1. Ga2AlInAs3Sb [Cm]: HSEsol+SOC volume 25.0 Å³/atom
2. Ru$_{3}$Ta [Pm$\bar{3}$m]: HISS volume 14.1 Å³/atom
3. C$_{2}$GaMo$_{3}$ [P6$_{3}$/mmc]: r2SCAN meta-GGA volume 12.1 Å³/atom
4. La2S3 [C2/c]: r2SCAN meta-GGA volume 31.5 Å³/atom [measured: La2S3 (Pnma): volume = 25.78 Å³/atom (diffraction)]
5. LaAg3Si [I4mm]: HSE06 hybrid DFT volume 21.5 Å³/atom
6. Ca$_{2}$Cd$_{3}$SSe$_{4}$ [I$\bar{4}$m2]: HSE06 hybrid DFT volume 30.7 Å³/atom
7. ordered Sr$_{0.5}$Ca$_{0.5}$TiO$_{3}$ [P4/mmm], (1,1) superlattice: rigid-ion Morse (force field) volume 11.7 Å³/atom
8. C$_{2}$H$_{6}$Cd [P2$_{1}$/c], at a pressure of 6 GPa: r²SCAN+D3(BJ) volume 7.7 Å³/atom [measured: C2H6Cd (P21/c) at ambient pressure: volume = 11.16 Å³/atom (150 K, diffraction)]